[r²SCAN+U] Co2IrO6 (P4_2/mnm, no. 136): shear modulus = 109 GPa, Young's modulus = 289 GPa, Poisson ratio = 0.32, density = 8.05 g/cm³, hydrostatic bulk modulus = 263 GPa, universal anisotropy index = 5.5
[r2SCAN meta-GGA] TmAcW2N6 (C2/c, no. 15) (remark: 4f levels left out): energy above hull = 0.0 meV/atom, density = 9.05 g/cm³, formation energy with spin-orbit coupling = -1.240 eV/atom
[r2SCAN meta-GGA] Ru4PdGa5 (P4/mmm, no. 123) (remark: metallic, and in good metals electrons carry most of the heat): bulk over shear modulus = 2.30, longitudinal sound speed = 5.62 km/s, transverse sound speed = 2.95 km/s, mean sound speed = 3.30 km/s, Debye temperature = 411 K, minimum lattice thermal conductivity = 1.1 W/(m K)
[r2SCAN meta-GGA] SrBiO2F (P2_1/m, no. 11): volume = 18.9 Å³ per atom
[r2SCAN meta-GGA] Zr6Rh5Cu (Immm, no. 71): unscreened plasma energy of free electrons = 4.63 eV, least unscreened plasma energy over polarisations = 4.28 eV, lowest plasmon = 11.80 eV, plasmonic quality −ε1/ε2 at 633 nm = 0.62, sunlight absorbed by an opaque piece = 38 %, daylight through a 10 nm film = 45 %
[r2SCAN meta-GGA] CaSc2Zn3 (P4/mmm, no. 123): states at the Fermi level = 0.64 per eV per atom
[r²SCAN+rVV10] KAl2Br7 (P21/c), (10-1) surface, ending in half a plane of Br over Br, half a plane of Br and AlBr: filled surface states above valence top = 0.22 eV, tensile surface stress averaged over directions = 0.2 N/m
[r²SCAN+U] AgMnO2 (Cmcm): mean Bader basin volume (Ag) = 18.6 Å³, mean Bader basin volume (Mn) = 8.1 Å³, mean Bader basin volume (O) = 11.9 Å³
[r2SCAN meta-GGA] MoRh6Ir2 (C2/m, no. 12): mean Bader basin volume (Mo) = 11.9 Å³, mean Bader basin volume (Rh) = 13.8 Å³, mean Bader basin volume (Ir) = 15.7 Å³
[r2SCAN meta-GGA] La/GaAs(001) interface: interface energy = -4.19 J/m²
[r²SCAN with spin–orbit coupling] BiCu2AlSe4 (I-42m, no. 121), valence-band holes (remark: The undoped crystal's own electrons and holes change the coefficient by 10 μV/K or more up to 10¹⁹ per cm³ at 300 K, up to 10²⁰ at 600 K and up to 10²⁰ at 900 K, and the second set's often at heavier doping and lower temperature too. Those values hang on the gap, and on giving electrons and holes the same relaxation time. r2SCAN usually makes a gap too narrow. HSE06 gives these bands a gap of 0.38 eV): Seebeck coefficient at 900 K (doping 1e+18 per cm³) = 25 μV/K, Seebeck coefficient at 900 K (doping 1e+19 per cm³) = 34 μV/K, Seebeck coefficient at 900 K (doping 1e+20 per cm³) = 115 μV/K, Seebeck coefficient at 900 K (doping 1e+21 per cm³) = 143 μV/K
[r2SCAN meta-GGA] Sr2PdO3 (C2/c, no. 15): volume = 15.1 Å³ per atom; vs experiment: Sr2PdO3 (Immm): volume 15.05 Å³/atom (diffraction)
[r2SCAN meta-GGA] LaCu3S3 (R-3, no. 148): electron mass (in the ab plane) = 0.99 m_e, electron mass (along c) = 0.72 m_e
[MACE-MPA-0 (machine-learned potential)] TiCu3 (Fm-3m, no. 225) (remark: without LO-TO splitting): highest zone-center phonon = 241 cm⁻¹
[r2SCAN meta-GGA] Hg3Zn4Te7 (P1, no. 1), In-on-Zn substitution (site 2 of 4), 1 in 8: lattice constant a = 4.496 Å, lattice constant b = 10.09 Å, lattice constant c = 11.05 Å, mean distance from the doped site to its 4 nearest neighbours = 2.881 Å, change in volume per atom = 2.831 %
[r2SCAN meta-GGA] YAs2O4Cl (P42_12, no. 90): r2SCAN gap without the coupling = 3.55 eV
[HSE06 hybrid DFT] Ga2Al4O9 (P6_3cm, no. 185): theoretical least direct gap = 4.62 eV, theoretical band gap with spin-orbit coupling = 4.62 eV
[r2SCAN meta-GGA] WO3 (Pbcm), neutral O vacancy, site 4d at 0.5 0.74 0.25, O-rich: unrelaxed formation energy = 5.79 eV
[r2SCAN meta-GGA] Li2TaNbO4 (P-6m2), at 300 K: median free path (heat carriers) = 25 nm, median speed (heat carriers) = 3.9 km/s, median lifetime (heat carriers) = 6.0 ps
[HSE06+D3(BJ)] ZnN2F2 (C2/m, no. 12): volume = 14.2 Å³ per atom
[r2SCAN meta-GGA] Sc3HfIr12 (P4/mmm, no. 123): unscreened plasma energy of free electrons = 5.78 eV, least unscreened plasma energy over polarisations = 5.42 eV, lowest plasmon = 13.21 eV, plasmonic quality −ε1/ε2 at 633 nm = 0.24, sunlight absorbed by an opaque piece = 33 %, daylight through a 10 nm film = 18 %
[r²SCAN+rVV10] SnI2 (C2/m, no. 12): electron effective mass = 0.42 electron masses
[r²SCAN+rVV10, from the Fermi surface] Mg4Hg3Ga (P4/mmm, no. 123): mean plasma frequency = 9.17 eV
[r2SCAN meta-GGA] monazite SmPO4, at 300 K: frequency below which heat is carried in 100 nm grains (50%) = 70 cm-1, frequency below which heat is carried in 100 nm grains (90%) = 257 cm-1